hybrid DFT (HSE06) predicts that Na2In2GeS6 [No. 9] has a lattice constant a of 12.212 Å, a lattice constant b of 7.944 Å, a lattice constant c of 12.412 Å and a cell angle β of 108.61 degrees. Measurements on it find a = 12.165, b = 7.821, c = 12.236 Å (single crystal, 293 K, single-crystal X-ray diffraction, on the paper's own axes).

DFT (r2SCAN) gives FeBiO4 [No. 109] a lattice constant a of 6.873 Å, a lattice constant c of 6.254 Å, a density of 7.394 g/cm³ and a mean distance to the nearest neighbour of 1.909 Å.

PBE0 predicts that Ca4PrO(BO3)3 (praseodymium calcium oxyborate) [No. 8] has a lattice constant a of 8.147 Å, a lattice constant b of 16.034 Å, a lattice constant c of 3.620 Å and a cell angle β of 101.46 degrees. When it is measured, a = 8.135, b = 16.067, c = 3.602 Å (295 K, powder XRD, on the paper's own axes).

DFT (r2SCAN) predicts that CsCl-type VRu (starting from the CsCl-type structure) has a lattice constant a of 2.990 Å, a density of 9.443 g/cm³, a mean distance to the nearest neighbour of 2.589 Å and a shortest distance from Ru to another atom of 2.589 Å. As measured, it has a = 2.99 Å (diffraction).

hybrid DFT (HSE06) gives Ge2N2O [No. 36] a lattice constant a of 9.351 Å, a lattice constant b of 5.784 Å, a lattice constant c of 5.127 Å, a density of 4.533 g/cm³, a mean distance to the nearest neighbour of 1.778 Å and a shortest distance from O to its first shell of neighbours of 1.751 Å. In experiments on it, a = 9.312, b = 5.755, c = 5.105 Å (time-of-flight neutron diffraction, on the paper's own axes).

rVV10 predicts that NiCO5 [No. 1] (parallel spins) has a lattice constant a of 3.158 Å, a lattice constant b of 4.478 Å, a lattice constant c of 5.627 Å, a density of 3.216 g/cm³ and a mean distance to the nearest neighbour of 1.373 Å.

r²SCAN+D3(BJ) predicts that demicheleite-(Br) (BiSBr) [Pnma] (+1.2% biaxial strain in the (010) plane) has a lattice constant a of 8.334 Å, a lattice constant b of 4.037 Å, a lattice constant c of 9.974 Å, a density of 6.352 g/cm³, a mean distance to the nearest neighbour of 2.747 Å and a shortest distance from Bi to its first shell of neighbours of 2.606 Å. Experimentally, BiSBr (Pnma) has a = 8.155, b = 4.064, c = 9.86 Å (powder X-ray diffraction, on the paper's own axes). Experimentally, unstrained BiSBr (Pnma) has a density of 6.83 g/cm³ (298 K, X-ray).

DFT (r2SCAN) predicts that substitutional Sb on the P site (next to 1 Al and 3 Ga) in Ga6AlP2As5 [No. 8] (site fraction 1/6) has a lattice constant a of 17.38 Å, a lattice constant b of 3.988 Å, a lattice constant c of 9.767 Å, a mean distance from the doped site to its 4 nearest neighbours of 2.593 Å and a change in volume per atom of 1.751 %.

DFT (r2SCAN) gives Hf2Ti3Ge4 [P21/c] a lattice constant a of 6.910 Å, a lattice constant b of 6.894 Å, a lattice constant c of 6.743 Å, a density of 8.704 g/cm³, a mean distance to the nearest neighbour of 2.584 Å and a β of the conventional cell of 110.0 °.

DFT (r2SCAN) gives Nb3WV2C6 [No. 6] a lattice constant a of 5.363 Å, a lattice constant b of 3.086 Å and a lattice constant c of 7.508 Å.

DFT (r2SCAN) gives In substituting for Si in MgCu2SiS4 [Pmn21] (1 in 4) a lattice constant a of 7.572 Å, a lattice constant b of 6.498 Å, a lattice constant c of 6.234 Å, a mean distance from the doped site to its 4 nearest neighbours of 2.442 Å and a change in volume per atom of 2.873 %.

HSE06+D3 gives C2F4 (tetrafluoroethylene) [No. 14] (pressure: 6 GPa) a lattice constant a of 4.184 Å, a lattice constant b of 5.544 Å, a lattice constant c of 5.882 Å, a density of 2.765 g/cm³, a mean distance to the nearest neighbour of 1.312 Å and a shortest distance from C to its first shell of neighbours of 1.309 Å.

DFT (r2SCAN) gives ordered LaP0.8Sb0.2 [No. 12] a lattice constant a of 14.47 Å, a lattice constant b of 4.353 Å and a lattice constant c of 10.71 Å.

r²SCAN+D3(BJ) predicts that TiMo2S2Se4 [No. 156] has a lattice constant a of 3.311 Å, a lattice constant c of 19.44 Å, a density of 5.575 g/cm³, a mean distance to the nearest neighbour of 2.494 Å, a shortest distance from S to its first shell of neighbours of 2.427 Å and a longest distance from S to its first shell of neighbours of 2.432 Å.

DFT-PBEsol predicts that Pr2O2S (praseodymium oxysulfide) [No. 164] ((11-20) biaxial strain, ε = +1%) has a lattice constant a of 3.906 Å, a lattice constant c of 6.747 Å, a density of 6.502 g/cm³, a mean distance to the nearest neighbour of 2.442 Å, a shortest distance from Pr to its first shell of neighbours of 2.319 Å and a longest distance from Pr to its first shell of neighbours of 2.357 Å. When unstrained Pr2O2S (hexagonal, P-3m1) is measured, a = 3.974, c = 6.825 Å and the density is 6.16 g/cm³.

hybrid DFT (HSE06) gives substitutional O on the F site in LiBiF4 [No. 88] (site fraction 1/16) a lattice constant a of 5.272 Å, a lattice constant c of 11.27 Å, a mean distance from the doped site to its nearest neighbour of 2.050 Å and a change in volume per atom of -0.468 %.

DFT (r2SCAN) predicts that Ca6ZrSe8 [Fm-3m] (-1.2% biaxial strain in the (111) plane) has a lattice constant a of 11.72 Å, a density of 3.978 g/cm³, a mean distance to the nearest neighbour of 2.836 Å, a shortest distance from Zr to its first shell of neighbours of 2.731 Å, a longest distance from Zr to its first shell of neighbours of 2.731 Å and a strain normal to the (111) plane of 0.850 %.

DFT (r2SCAN) predicts that ordered In0.25Al0.75N [No. 156] has a lattice constant a of 3.203 Å, a lattice constant c of 10.46 Å, a density of 4.497 g/cm³, a mean distance to the nearest neighbour of 1.909 Å, a shortest distance from N to its first shell of neighbours of 1.866 Å and a longest distance from N to its first shell of neighbours of 2.068 Å.

revPBE gives skutterudite rhodium triantimonide a lattice constant a of 9.421 Å. When RhSb3 (Im-3) is measured, a = 9.226 Å (skutterudite).

DFT (r2SCAN) gives LaYS3 (lanthanum yttrium sulfide) [No. 63] a lattice constant a of 3.964 Å, a lattice constant b of 12.86 Å, a lattice constant c of 9.640 Å, a density of 4.380 g/cm³ and a mean distance to the nearest neighbour of 2.737 Å.

DFT (r2SCAN) predicts that W6Ag [No. 148] has a lattice constant a of 11.98 Å, a lattice constant c of 2.708 Å, a density of 17.93 g/cm³, a mean distance to the nearest neighbour of 2.708 Å and a shortest distance between two atoms of 2.708 Å.

r²SCAN+D3(BJ) predicts that NbW2S5Te [No. 8] ((010) biaxial strain, ε = -0.5%) has a lattice constant a of 12.66 Å, a lattice constant b of 3.301 Å, a lattice constant c of 9.919 Å, a density of 7.067 g/cm³, a mean distance to the nearest neighbour of 2.442 Å and a shortest distance from W to its first shell of neighbours of 2.383 Å.

PBE+D3 gives BiCuOSe (bismuth copper oxyselenide) [No. 129] a lattice constant a of 3.912 Å and a lattice constant c of 8.892 Å. In the lab, BiCuOSe (P4/nmm) shows a = 3.921, c = 8.913 Å (ZrCuSiAs-type tetragonal, powder, XRD refinement).

DFT-PBEsol gives Pt3Ni2CuAl6 [No. 10] a lattice constant a of 5.828 Å, a lattice constant b of 3.134 Å and a lattice constant c of 9.221 Å.

DFT-PBEsol predicts that AgAlSTe [No. 24] has a lattice constant a of 5.827 Å, a lattice constant b of 6.131 Å, a lattice constant c of 11.16 Å, a density of 4.908 g/cm³ and a mean distance to the nearest neighbour of 2.435 Å.

DFT (r2SCAN) predicts that Ga4B2As3Sb3 [No. 156] ((0001) biaxial strain, ε = +1%) has a lattice constant a of 4.034 Å, a lattice constant c of 19.63 Å, a density of 5.347 g/cm³, a mean distance to the nearest neighbour of 2.373 Å, a shortest distance from As to its first shell of neighbours of 2.063 Å and a longest distance from As to its first shell of neighbours of 2.436 Å.

r²SCAN0 predicts that CsCl-type thallium bromide has a lattice constant a of 3.998 Å. Experimentally, TlBr (Pm-3m) has a = 3.97 Å (CsCl type, 298 K).

hybrid DFT (HSE06) predicts that substitutional C on the O site (site 2 of 3) in monoclinic indium germanate (4.76% C substitution) has a lattice constant a of 6.523 Å, a lattice constant b of 9.067 Å, a lattice constant c of 5.055 Å, a mean distance from the doped site to its nearest neighbour of 1.432 Å and a change in volume per atom of 1.193 %.

DFT (r2SCAN) gives substitutional vanadium on the Fe site (site 2 of 2) in beta-iron disilicide (site fraction 1/16) a lattice constant a of 9.845 Å, a lattice constant b of 7.730 Å, a lattice constant c of 7.787 Å, a mean distance from the doped site to its 8 nearest neighbours of 2.457 Å and a change in volume per atom of 1.063 %.

hybrid DFT (HSE06) predicts that LuBiC3N6 [No. 146] ((0001) biaxial strain, ε = -1%) has a lattice constant a of 6.412 Å, a lattice constant c of 15.03 Å, a density of 4.692 g/cm³, a mean distance to the nearest neighbour of 1.409 Å, a shortest distance from N to its first shell of neighbours of 1.204 Å and a longest distance from N to its first shell of neighbours of 1.239 Å.

DFT (r2SCAN) gives LaAgZn2 [No. 225] a lattice constant a of 6.916 Å, a density of 7.580 g/cm³, a mean distance to the nearest neighbour of 2.995 Å and a shortest distance between two atoms of 2.995 Å.

DFT (r2SCAN) gives substitutional Pb on the Hf site in Hf2Si (dihafnium silicide) [No. 140] (site fraction 1/16) a lattice constant a of 6.587 Å, a lattice constant c of 5.181 Å, a mean distance from the doped site to its 15 nearest neighbours of 3.226 Å and a change in volume per atom of 1.056 %.